{"compound": "CrAsO4", "space_group": "Pnma", "system": "(110) surface, ending in O (out of 3 O) over 2 O (out of 3 O) and O, from the bulk band edges", "method": "HSE", "surface ionization energy [eV]": 8.54}
{"compound": "ZnB4O7", "space_group": "Cmcm", "system": "(100) surface, ending in O over B, from the bulk band edges", "method": "r²SCAN", "surface ionization energy [eV]": 9.90}
{"compound": "Cu₂MgSnTe₄", "space_group": "I-4", "system": "(001)-oriented surface, outermost layer half a plane of CuSn, subsurface 2 Te, from the bulk band edges", "method": "HSE", "surface ionization energy [eV]": 5.40}
{"compound": "α-magnesium pyrovanadate", "space_group": "P2₁/c", "system": "(10-1)-oriented surface, outermost layer O, subsurface O, O and MgV, from the bulk band edges", "method": "HSE", "surface ionization energy [eV]": 9.02}
{"compound": "Bi6Cr2O15", "space_group": "Ccc2", "system": "(100) surface, ending in half a plane of O over O and O, from the bulk band edges", "method": "r²SCAN", "surface ionization energy [eV]": 6.88}
{"compound": "AlAsGaN", "space_group": "Pmn2₁", "system": "(100)-oriented surface, 3.5 Å thick film", "method": "GGA-PBEsol", "surface ionization energy [eV]": 5.55}
{"compound": "Tl2MgO4", "space_group": "P4122", "system": "(110) surface", "method": "r²SCAN", "surface ionization energy [eV]": 6.11}
{"compound": "As₂CuO₆", "space_group": "C2/c", "system": "(110)-oriented surface, outermost layer O (out of AsO), subsurface As (out of AsO) and 2 O, from the bulk band edges", "method": "r²SCAN", "surface ionization energy [eV]": 8.20}
{"compound": "CuLuO₂", "space_group": "R-3m", "system": "(01-15)-oriented surface, outermost layer half a plane of LuO₂, subsurface Cu, from the bulk band edges", "method": "HSE", "surface ionization energy [eV]": 6.03}
{"compound": "strontium tin oxide (SrSnO₃)", "space_group": "Imma", "system": "(011)-oriented surface, outermost layer O, subsurface Sn, from the bulk band edges", "method": "r²SCAN", "surface ionization energy [eV]": 7.81, "experiment": "SrSnO3 (Pnma): surface ionisation energy 7.923 eV (film, 11 nm, in situ UPS)"}
{"compound": "CdSeTe₄Zn₄", "space_group": "Imm2", "system": "(152)-oriented surface, outermost layer Zn₄Te₄, subsurface CdSe, from the bulk band edges", "method": "r2SCAN+rVV10", "surface ionization energy [eV]": 5.43}
{"compound": "La2SiO4Se", "space_group": "Pbcm", "system": "(001) surface, ending in half a plane of LaSe over O, from the bulk band edges", "method": "r²SCAN", "surface ionization energy [eV]": 4.39}
{"compound": "K₂MnO₇V₂", "space_group": "P-42₁m", "system": "(001)-oriented surface, outermost layer 2 K, subsurface 2 O, from the bulk band edges", "method": "r2SCAN+U", "surface ionization energy [eV]": 3.53}
{"compound": "La6BO6N3", "space_group": "Cmcm", "system": "(010) surface, ending in 2 O over LaN, from the bulk band edges", "method": "HSE", "surface ionization energy [eV]": 4.78}
{"compound": "CaCoF₄", "space_group": "I4₁/a", "system": "(001)-oriented surface, 5.5 Å thick film", "method": "GGA-PBEsol", "surface ionization energy [eV]": 5.11}
{"compound": "ordered In₀.₇₅Ga₀.₂₅P", "space_group": "P-43m", "system": "(110)-oriented surface, outermost layer P, subsurface 2 In, from the bulk band edges", "method": "HSE", "surface ionization energy [eV]": 5.54}
{"compound": "AgBa₈Bi₅", "space_group": "I-4", "system": "(110)-oriented surface, outermost layer half a plane of Ag, subsurface Ba, from the bulk band edges", "method": "r2SCAN+rVV10", "surface ionization energy [eV]": 3.41}
{"compound": "BMn₂O₄", "space_group": "P2₁/c", "system": "(10-1)-oriented surface, outermost layer Mn₂O₃B, subsurface O, from the bulk band edges", "method": "r2SCAN+U", "surface ionization energy [eV]": 5.08}
{"compound": "Y2(SO4)3", "space_group": "R-3c", "system": "(10-14) surface, ending in YO2 over O, from the bulk band edges", "method": "r²SCAN", "surface ionization energy [eV]": 7.65}
{"compound": "Al4Se3", "space_group": "Pnnm", "system": "(011) surface", "method": "r2SCAN+rVV10", "surface ionization energy [eV]": 4.20}
{"compound": "Ac₂B₁₅", "space_group": "R-3m", "system": "(0001)-oriented surface", "method": "r²SCAN", "surface ionization energy [eV]": 3.91}
{"compound": "ordered AgTe₀.₅S₁.₅", "space_group": "Cc", "system": "(010)-oriented surface, 5.7 Å thick film", "method": "GGA-PBEsol", "surface ionization energy [eV]": 5.11}
{"compound": "Ca₂O₆PtRh", "space_group": "C2/m", "system": "(001)-oriented surface, outermost layer O, subsurface Pt, from the bulk band edges", "method": "HSE", "surface ionization energy [eV]": 7.61}
{"compound": "K6Pb2O5", "space_group": "P-1", "system": "(203) surface, ending in Pb (out of PbO) over half a plane of K12Pb2O8, O (out of PbO) and PbO, from the bulk band edges", "method": "r²SCAN", "surface ionization energy [eV]": 3.40}
{"compound": "Mg2AgInSe4", "space_group": "Cm", "system": "(010) surface, 6.4 Å film", "method": "BLYP", "surface ionization energy [eV]": 4.80}
{"compound": "S₅SnSr₂", "space_group": "P2₁2₁2", "system": "(010)-oriented surface, outermost layer S, subsurface SrS, from the bulk band edges", "method": "r²SCAN", "surface ionization energy [eV]": 5.55}
{"compound": "Au2BrI", "system": "sheet", "method": "r²SCAN", "remark": "doubtful", "ionization energy [eV]": 6.28}
{"compound": "Ge₄SiSn", "space_group": "Cm", "system": "(010)-oriented surface, 8.2 Å thick hydrogen-passivated film", "method": "GGA-PBEsol", "surface ionization energy [eV]": 4.45}
{"compound": "Ag3VSe3S", "space_group": "R3m", "system": "(10-11) surface, ending in half a plane of Ag over 2 Se, from the bulk band edges", "method": "HSE", "surface ionization energy [eV]": 4.72}
{"compound": "dicesium uranium hexabromide (Cs₂UBr₆)", "space_group": "Fm-3m", "system": "(111)-oriented surface, 12.7 Å thick film", "method": "HISS", "surface ionization energy [eV]": 7.29}
{"compound": "MgO₆SiTe", "space_group": "P-31c", "system": "(10-10)-oriented surface, outermost layer SiO₂ (out of SiTeO₂), subsurface 2 O, Te (out of SiTeO₂) and 2 O, from the bulk band edges", "method": "r²SCAN", "surface ionization energy [eV]": 6.56}
{"compound": "MgSSeZn", "space_group": "R3m", "system": "(10-14)-oriented surface, outermost layer Mg, subsurface SeS, from the bulk band edges", "method": "r²SCAN", "surface ionization energy [eV]": 5.65}